Simulation summary

1. Ti₄NbC₄ (I4/m): MACE-MPA-0 (machine-learned potential) volume 11.5 Å³/atom
2. KRbAuBr3Cl (Pm): AM05 volume 35.1 Å³/atom
3. Ni₆AlGe (P4/mmm): DFT-r2SCAN volume 11.0 Å³/atom
4. GdSbSe (P4/nmm): r2SCAN+rVV10 volume 25.5 Å³/atom
5. CdBe₃Se₄ (I4̄2m): DFT-HSE06 volume 19.6 Å³/atom
6. V₄CuTe₈ (F4̄3m): DFT-r2SCAN volume 25.5 Å³/atom
7. dimorphite (tetraarsenic trisulfide), under an applied pressure of 2 GPa: HSE06+D3 volume 23.9 Å³/atom; vs experiment: As4S3 (Pnma) at ambient pressure: volume 26.08 Å³/atom (diffraction)
8. Ba3SrHf4O12 (Amm2), +3.6% biaxial strain in the (001) plane: DFT-r2SCAN (remark: doubtful) volume 15.1 Å³/atom
9. CSi₃ (R3m): PET-OMAD-S (machine-learned potential) volume 14.5 Å³/atom
10. K5Pr4Si4O16F (I-4): DFT-r2SCAN volume 14.2 Å³/atom
11. Zr₄ZnAl (I422): DFT-r2SCAN volume 20.4 Å³/atom
12. YSc3In2N6 (P3m1): DFT (LDA) volume 11.9 Å³/atom